DFT results

Ir5RhCr6 (Immm, no. 71); r2SCAN; DOS at E_F with SOC: 1.25 per eV per atom; E_coh (SOC): 5.07 eV/atom
Bi2Ti2Ba (I4/mmm, no. 139); PBEsol; G: 25 GPa; E-modulus: 64 GPa
VN (100) contact to monolayer MoSSe (Se side down); r2SCAN+rVV10 with HSE06 band edges (remark: this method failed a lab check: a barrier's change between two contacts, against spectra); electron barrier height: 0.436 eV; hole barrier height: 1.512 eV
Y6Bi2AsTe3 (C2/m); r2SCAN+rVV10; C46: -10.3 GPa
Pt2Pd5Ni5 (C2/m, no. 12); r2SCAN; average atomic basin volume of nickel from Bader analysis: 10.6 Å^3; average atomic basin volume of palladium from Bader analysis: 14.7 Å^3; average atomic basin volume of platinum from Bader analysis: 16.9 Å^3
Tl5CrMg2B2 (P4/mbm, no. 127); PBE; maximum spin magnetic moment on a single atom: 3.860 μ_B
InRhU (P-62m, no. 189); r2SCAN; plasma frequency: 1.48 eV; root-mean-square Fermi velocity: 1.31 ×10⁵ m/s; figure of merit ρ_0λ: 33.4 ×10⁻¹⁶ Ω m²; min. plasma freq.: 1.37 eV; ω_p,max: 1.67 eV; ρ_0λ along the best axis: 28.7 ×10⁻¹⁶ Ω m²
NaK3Te2O8 (P-3m1, no. 164); r2SCAN; effective mass of electrons in the (001) plane: 0.59 m0; effective electron mass in the c direction: 0.60 m0
CrCaAs2 (R-3m, no. 166); r2SCAN; shortest Cr–As bond length: 2.57 Å; shortest Ca–As bond length: 2.95 Å
InPd2Y6 (Immm, no. 71); r2SCAN; R at λ = 450 nm: 48 %; R at λ = 550 nm: 54 %; R at λ = 633 nm: 56 %; R at λ = 650 nm: 56 %
Mg5BaP4 (P-3m1, no. 164); SevenNet-0+D3(BJ) (machine-learned potential); lowest optical-branch frequency at the BZ center (negative for an imaginary mode): 65.40 1/cm
AlBiSe (P21/m, no. 11), at 300 K; r2SCAN+rVV10; phononic part of the thermal conductivity: 3.0 W/m·K; isotope-pure lattice thermal conductivity (LTC): 3.1 W/m·K; phonon thermal conductivity for a grain size of 100 nm: 2.1 W/m·K; lattice heat diffusivity: 2.4 mm²/s; ρc_v: 1.29 MJ/(m³ K); heat-capacity-weighted anharmonic phonon linewidth as a percentage of frequency: 1.2
AlPdBaSi2 (I-4m2, no. 119); PBEsol; lowest optical-branch frequency at the BZ center (negative for an imaginary mode): 69.77 1/cm; e-ph resistivity at 300 K (I ∥ ab): 21.25 μΩ cm; phonon-induced electrical resistivity in the c direction at 300 K: 39.80 μΩ cm; λ_e-ph: 0.348; average distance an electron travels between collisions at 300 K: 8.851 nm
ZnPtRhMn (F-43m, no. 216); HSE06; lowest optical-branch frequency at the BZ center (negative for an imaginary mode): 152.8 1/cm
Ru2OF5 (P3121); r2SCAN; saturation magnetic polarisation J_s: 0.040 T
B3 magnesium telluride; HSE06+D3; theoretical minimum direct band gap: 3.52 eV; mass density: 3.93 g/cm^3; energy above the convex hull of competing phases: 68 meV/atom [expt.: band gap 3.5 eV (quoted in the Experimental column of Table 1); MgTe (wurtzite, P63mc): density 3.85 g/cm³]
glassy O0.6La0.2Al0.2, interstitial C, mean over sites; HSE06 (remark: this method failed its lab check; a learned potential made the glass); (-1/+1) defect level above the top of the valence band: 3.57 eV; (-1/+1) defect level below the bottom of the conduction band: 1.70 eV; (-3/-1) defect level above the top of the valence band: 4.02 eV; (-3/-1) defect level below the bottom of the conduction band: 1.25 eV; (-4/-2) defect level above the top of the valence band: 3.91 eV; (-4/-2) defect level below the bottom of the conduction band: 1.36 eV
Fm-3m LiH(100) on P-43m Cu3NbS4(100); r2SCAN+rVV10; shortest film–substrate distance: 1.55 Å
Sn3RuNd (Pm-3n, no. 223); r2SCAN; DOS at E_F with SOC: 0.50 per eV per atom
Ga4CdSb4S (R3m, no. 160), p-type carriers; HSE06 + SOC; Seebeck coefficient S at T = 900 K and doping concentration 1e+18 cm⁻³: 298 μV/K; Seebeck coefficient S at T = 900 K and doping concentration 1e+19 cm⁻³: 270 μV/K; Seebeck coefficient S at T = 900 K and doping concentration 1e+20 cm⁻³: 131 μV/K
WMo (Fd-3m); r2SCAN; α_V/3 at 300 K: 4.6 ppm/K; average linear thermal expansion coefficient between 300 and 1000 K: 4.8 ppm/K; α_L (full QHA, 300 K): 4.7 ppm/K; Grüneisen parameter γ at 300 K: 1.64; thermal pressure slope α_V·K_T at 300 K: 4.1 MPa/K; volumetric expansion from zero-point vibrations relative to the static lattice: 0.20 % of volume
lutetium tantalate (LuTaO4) (I41/a, no. 88), antisite Lu on the Ta sublattice, in the growth that favours it most; r2SCAN with HSE06 band edges (remark: further charges may be stable); defect formation energy at the valence band maximum (q = 0): 3.46 eV; defect formation energy at the valence band maximum (q = -1): 4.39 eV; defect formation energy at the valence band maximum (q = -2): 5.48 eV
SrWN3 (P1), at 600 K; r2SCAN; median group velocity of heat-carrying phonons along the direction of lowest thermal conductivity: 1.9 km/s; median relaxation time of heat-carrying phonons along the lowest-κ direction: 6.2 ps
Cu3CoLa2 (Pmm2, no. 25); r2SCAN; V/N: 20.5 Å³/atom
InPd3Ba4 (Pmm2, no. 25); r2SCAN; (ρλ)_max (worst transport axis): 73.6 ×10⁻¹⁶ Ω m²
Bi4GaLa2 (P-4m2, no. 115); r2SCAN+rVV10; magnitude of the Ga quadrupole coupling constant: 5.45 MHz; highest zero-field quadrupole resonance frequency of the Ga nuclei: 2.72 MHz
ZnAlAsSe (R3m); r2SCAN (remark: signs depend on the cell's orientation); second-harmonic generation coefficient d33: 29.0 pm/V; second-harmonic generation coefficient d22: -20.2 pm/V; second-harmonic generation coefficient d31: -16.7 pm/V
Mg4Cd2S3Se3 (P3m1, no. 156); r2SCAN; V/N: 25.3 Å³/atom
ZnLa2P4 (P-4m2, no. 115); r2SCAN; ΔE_f: -1.02 eV/atom
RuSnSbO6 (P42nm, no. 102); r2SCAN; energy above the hull (EAH): 19 meV/atom; crystal binding energy relative to isolated atoms: 4.75 eV/atom; mass density: 6.99 g/cm^3; formation energy with SOC: -1.500 eV/atom
Np2PuO6 (Immm); r2SCAN; spacing between the uppermost valence band and the next one of like spin: 0.00 eV
colusite Cu13Ge3WS16, at 300 K; r2SCAN (remark: metallic, and in good metals electrons carry most of the heat; the lattice part leaves out scattering by electrons, so may be too high); phononic part of the thermal conductivity: 3.8 W/m·K; isotope-pure lattice thermal conductivity (LTC): 3.8 W/m·K; phonon thermal conductivity for a grain size of 100 nm: 1.9 W/m·K; lattice heat diffusivity: 1.8 mm²/s; ρc_v: 2.10 MJ/(m³ K); heat-capacity-weighted anharmonic phonon linewidth as a percentage of frequency: 6.0